Computed values

Formula	Space group	System	lab value	Theory	Remark	Result
Ge2HgS2Te	P-3m1	-	-	MACE-MPA-0 (machine-learned potential)	-	cell volume per atom 22.8 A^3/atom
CsRbYInO4	P2/m	-	-	DFT-r2SCAN	-	cell volume per atom 17.0 A^3/atom
TaNbGe	Fmmm	-	-	DFT-r2SCAN	-	λ_ep 0.697; average distance an electron travels between collisions at 300 K 2.842 nm
Rb3Cd2ZnF9	P-3m1	-	-	DFT-r2SCAN	-	shortest Zn–F bond length 2.04 Å; shortest Cd–F bond length 2.21 Å; shortest Rb–F bond length 3.04 Å
C3S8	P-1, No. 2	at 6 GPa	C3S8 (P-1) at ambient pressure: volume = 20.98 Å³/atom (diffraction)	DFT (LDA)	-	cell volume per atom 15.4 A^3/atom
La6PtAg5	Cmmm, No. 65	-	-	DFT-r2SCAN	-	cell volume per atom 27.1 A^3/atom
LiBa3Ta2O5(BO3)2F	Amm2, No. 38	-	-	DFT-r2SCAN	without LO-TO splitting	highest Γ-point phonon frequency 1376 1/cm
1T-PtS2	P-3m1	-	-	r²SCAN+rVV10	-	ratio of bulk modulus to shear modulus 1.41; longitudinal wave velocity 3.55 km s⁻¹; speed of sound (transverse waves) 2.14 km s⁻¹; average elastic wave velocity v_m 2.37 km s⁻¹; θ_Debye 266 K; minimum lattice thermal conductivity 0.62 W/m-K
bismuth telluride	C2/m, No. 12	at 1.5 GPa	-	rev-vdW-DF2	-	largest Bi–ligand distance in the first coordination shell 3.331 Å; ΔV/V -4.748 %
MnTa2Te6	C2/m, No. 12	-	-	r²SCAN+rVV10	-	net magnetization 0.00 μB per atom
Pb2SnS2Se	P3m1, No. 156	-	-	PET-OMat-S (machine-learned potential)	without LO-TO splitting	highest Γ-point phonon frequency 215 1/cm
Ti2MoFe	Pmma, No. 51	-	-	DFT-r2SCAN	-	Ti-3d N(E_F) per eV per Ti atom 0.71; Mo-4d N(E_F) per eV per Mo atom 1.11; Fe-3d N(E_F) per eV per Fe atom 0.81
lithium scandate	I41/amd, No. 141	vacant O site	-	r²SCAN with HSE06 band edges	further charges may be stable	full width at half maximum of the emission band at 300 K for hole capture at charge +1 0.70 eV
Sc2SbO	Pmmn, No. 59	-	-	DFT-r2SCAN	-	net magnetization 0.00 μB per atom
Zn3Mo2O9	P21/m	-	-	DFT-HSE06	-	computed widest band gap in the vicinity of the Fermi level 4.475 eV; computed energy of the lowest unoccupied state relative to the highest occupied state 4.475 eV
Ca3InAsO3	P63/mmc	-	-	MACE-MPA-0 (machine-learned potential)	without LO-TO splitting	highest Γ-point phonon frequency 735 1/cm
Ca2InRuO6	P21/c, No. 14	-	-	DFT-r2SCAN	-	EFG tensor eigenvalue V_zz for Ca -2.52 ×10²¹ V/m²; Ca-site field-gradient asymmetry parameter 0.36; magnitude of e²qQ/h at the Ca site 2.49 MHz; highest Ca NQR frequency 0.526 MHz; EFG tensor eigenvalue V_zz for In -2.28 ×10²¹ V/m²; In-site field-gradient asymmetry parameter 0.50
AuBe5-type HfNi5	-	-	-	DFT (LDA)	-	near-Fermi-level density of states (DOS, window half-width ≈ 0.2 eV) 1.125 states/eV per atom; maximum local spin moment 0.000 μB
NpHfSe4	Imma, No. 74	-	-	r²SCAN+rVV10	-	Bader volume averaged over Np sites 20.2 Å3; Bader volume averaged over Hf sites 13.2 Å3; Bader volume averaged over Se sites 34.9 Å3
MnCoRh4Ga2	P4/mmm	-	-	DFT-r2SCAN	-	mass per unit volume 10.3 g cm⁻³
BaAu	Pnma, No. 62	-	-	DFT-r2SCAN	-	Ba-5d N(E_F) per eV per Ba atom 0.85; Au-5d N(E_F) per eV per Au atom 0.032
FeNiZn4Cd2	P4/mmm, No. 123	-	-	PBEsol+DMFT	-	largest lasting magnetic moment of any d shell in the paramagnetic regime 1.759 μB; largest instantaneous d-shell moment m_inst 2.158 μB; ratio of the quasiparticle effective mass to the band mass 4.342
RbTaH6	Pmmm, No. 47	at 2.5 GPa	-	r²SCAN+D3(BJ)-ATM	-	cell volume per atom 10.9 A^3/atom
InAs0.25P0.75/AlAs0.5Sb0.5 on InP(001)	-	-	-	HSE06 with spin–orbit coupling	-	conduction band offset E_c(AlAs0.5Sb0.5) − E_c(InAs0.25P0.75) 0.736 eV; valence band offset E_v(InAs0.25P0.75) − E_v(AlAs0.5Sb0.5) -0.263 eV; computed band gap of InAs0.25P0.75 1.094 eV; computed band gap of AlAs0.5Sb0.5 1.566 eV